Simulation summary

zinc-blende cadmium selenide
functional: r2SCAN
average volume per atom: 29 Å³/atom
measured: CdSe (P63mc): volume = 28.05 Å³/atom (diffraction)

EuRu4B4 (I41/acd)
functional: r2SCAN
average volume per atom: 12 Å³/atom

La4PtGa12 (Im-3m)
functional: r2SCAN
average volume per atom: 21 Å³/atom

Ti3Cu (Pm-3m)
functional: EAM (force field)
average volume per atom: 16 Å³/atom
measured: Ti3Cu (P4/mmm): volume = 15.53 Å³/atom (diffraction)

N2S3O2 (C2/c), at 6 GPa
functional: HSE06+D3(BJ)
average volume per atom: 13 Å³/atom

Cu1 Hf1 Sn1 (F-43m)
functional: PET-OMat-S (machine-learned potential)
average volume per atom: 20 Å³/atom

SnGeO4 (P-421m)
functional: r2SCAN
average volume per atom: 11 Å³/atom

CdCuVO4 (Cm)
functional: r2SCAN
average volume per atom: 11 Å³/atom
measured: CdCuVO4 (Cmcm): volume = 12.72 Å³/atom (diffraction)

Al5 As2 Bi1 P2 (R3m), -1.5% (0001) biaxial strain
functional: r2SCAN
average volume per atom: 23 Å³/atom

Mg1 N1 Sc3 (P2/m)
functional: r2SCAN
average volume per atom: 19 Å³/atom

La3 S2 Sb1 (Immm)
functional: r²SCAN+rVV10
average volume per atom: 28 Å³/atom

B6 V1 W4 (Cmmm)
functional: SOGGA11
average volume per atom: 10 Å³/atom

Cu2SnS3 (Cc)
functional: r²SCANh
average volume per atom: 20 Å³/atom
measured: volume = 20.06 Å³/atom (293 K, diffraction)

Ge2 Pt1 Zr1 (P4/nmm), at 2 GPa
functional: r2SCAN
average volume per atom: 17 Å³/atom

Os1 P1 Zr1 (Pnma)
functional: r2SCAN
average volume per atom: 15 Å³/atom

CH6N6O5 (P-1)
functional: r²SCAN+rVV10
average volume per atom: 8 Å³/atom
measured: volume = 9.10 Å³/atom (293 K, diffraction)

Co1 Sc2 Sn2 (I4_1/amd)
functional: r2SCAN
average volume per atom: 20 Å³/atom

Al48 Ge11 O96 Si1 (C2/m)
functional: r2SCAN
average volume per atom: 10 Å³/atom

Mn5V4O12 (C2/c)
functional: r²SCAN+U
average volume per atom: 11 Å³/atom

Ga4 Rh2 Zr3 (P-6), at 4 GPa
functional: r2SCAN
average volume per atom: 17 Å³/atom

Cl6 Mn1 Rb2 Zn1 (Fm-3m)
functional: r²SCAN+U+rVV10
average volume per atom: 24 Å³/atom

Lu2 O6 Pt1 Zn1 (C2/m)
functional: PBEsol
average volume per atom: 12 Å³/atom

Co2 Fe1 (C2/m)
functional: r2SCAN
average volume per atom: 11 Å³/atom

Ba1 Mg1 Sn3 (I-4m2)
functional: r2SCAN
average volume per atom: 31 Å³/atom

Al1 Ga2 N2 P1 (Imm2)
functional: r²SCAN+D4
average volume per atom: 14 Å³/atom

Nb2WCo4Ag (Pmmm), -3% uniaxial strain along [100]
functional: r2SCAN
average volume per atom: 13 Å³/atom

Si1 V2 (Pnma)
functional: r2SCAN
average volume per atom: 13 Å³/atom

Fe5 Ir1 (Cmmm)
functional: r2SCAN
average volume per atom: 12 Å³/atom

Co1 La1 O6 Po1 (P312), +4.5% (0001) biaxial strain
functional: PBEsol
average volume per atom: 14 Å³/atom

w-BN (P63mc)
functional: HSE06
average volume per atom: 6 Å³/atom
measured: BN (F-43m): volume = 5.91 Å³/atom (diffraction)

lanthanum fluoride selenide (P6_3/mmc)
functional: AM05
average volume per atom: 21 Å³/atom

layered lithium chromium oxide
functional: r2SCAN
remark: not the ground state
average volume per atom: 9 Å³/atom
measured: volume = 8.76 Å³/atom (diffraction)